{"compound": "PtPd5Ca8", "space_group": "I-4, no. 82", "method": "r2SCAN", "formation energy from the elements [eV/atom]": -0.63}
{"compound": "CdAg2SiSTe3", "space_group": "Cm, no. 8", "method": "PBEsol", "minimum optical phonon frequency ω_min at the Γ point (imaginary modes negative) [cm-1]": 29.75}
{"compound": "Ni2B", "space_group": "I4/mcm", "measured": "volume 8.82 Å³/atom (diffraction)", "method": "MS2", "cell volume per atom [Å³ per atom]": 8.5}
{"compound": "Sc4MgRu", "space_group": "P4/mmm", "method": "r2SCAN", "absolute value of the nuclear quadrupole coupling constant of ruthenium [MHz]": 25.6, "maximum ruthenium nuclear quadrupole resonance (NQR) frequency [MHz]": 7.67}
{"compound": "Cd3NaKO4", "space_group": "Cm, no. 8", "method": "HSE06", "calculated band gap Eg [eV]": 1.73}
{"compound": "Ga3Sr3Ge2SbO14", "space_group": "P321, no. 150", "method": "r2SCAN", "remark": "signs depend on the cell's orientation", "piezoelectric stress constant (e11) [C m⁻²]": -0.38, "piezoelectric stress constant (e14) [C m⁻²]": 0.03}
{"compound": "Pt2Sc2GeSi3", "space_group": "Cm, no. 8", "method": "r2SCAN", "DOS at the Fermi level (SOC included) [per eV per atom]": 0.25}
{"compound": "Cu2BaO4", "space_group": "Pnma, no. 62", "method": "r2SCAN+U", "decomposition energy (negative if stable) [meV per atom]": 32}
{"compound": "KP5", "space_group": "Pmc21, no. 26", "method": "r2SCAN+rVV10 shifted to the HSE06 gap", "real part of the refractive index for E ∥ a at 589 nm": 3.17, "refractive index along the b axis at 589 nm": 2.75, "refractive index along the c axis at 589 nm": 3.50}
{"compound": "Pd2Rh3", "space_group": "R-3m, no. 166", "method": "r2SCAN", "C11 [GPa]": 402, "C12 [GPa]": 175, "C13 [GPa]": 144, "C33 [GPa]": 403, "C44 [GPa]": 81.5, "C14 [GPa]": -29.1}
{"compound": "MnTa8", "space_group": "I4/mmm, no. 139", "method": "r2SCAN", "formation energy from the elements [eV/atom]": 0.03}
{"compound": "InCdPSe", "space_group": "R3m, no. 160", "system": "Cr_{In}", "method": "r2SCAN+rVV10, against HSE06's band edges", "position of the defect's donor level below E_CBM [eV]": 0.68, "energy of the defect's acceptor level (E_VBM = 0) [eV]": 1.15, "trap depth of the deepest defect level, relative to the nearest band edge [eV]": 0.68}